DFT results

Formula & Symmetry & Case & Method & Cell volume per atom [A^3/atom] & lab value \\
\hline
trigonal Pd$_{2}$Tl$_{2}$Pb & P$\bar{3}$m1 & - & r²SCAN & 23 & - \\
full-Heusler Co$_{2}$FeGe & - & - & GGA-PBE & 12 & - \\
rhombohedral K$_{4}$Lu$_{3}$SbSe$_{8}$ & R$\bar{3}$m & - & r2SCAN+rVV10 & 28 & - \\
tetragonal Zn$_{4}$BAsO$_{4}$ & I$\bar{4}$ & - & r²SCAN & 12 & - \\
tetragonal YCo$_{2}$Si$_{2}$ & I4/mmm & - & DFT-LDA & 14 & - \\
rhombohedral SrCdBiH & R$\bar{3}$m & - & r2SCANh & 27 & - \\
Os & P63/mmc & at 3 GPa & r²SCAN & 14 & Os (P63/mmc) at ambient pressure: volume = 13.98 Å³/atom (diffraction) \\
tetragonal NbSiAs & P4/nmm & at 6 GPa & r²SCAN & 16 & NbSiAs (P4/nmm) at ambient pressure: volume = 16.04 Å³/atom (diffraction) \\
trigonal SiGe & P$\bar{3}$m1 & biaxial ε$_{∥}$ = +1%, (0001) plane & Tersoff (force field) & 22 & - \\
fcc Ir & Fm-3m & - & r²SCAN & 14 & volume = 14.15 Å³/atom (diffraction) \\
tetragonal LaVO$_{4}$ & I4$_{1}$/a & spin-restricted & r²SCAN & 13 & LaVO4 (P21/c): volume = 13.91 Å³/atom (diffraction) \\
orthorhombic Sr$_{2}$ZnZrO$_{5}$ & Ima2 & - & r²SCAN & 15 & - \\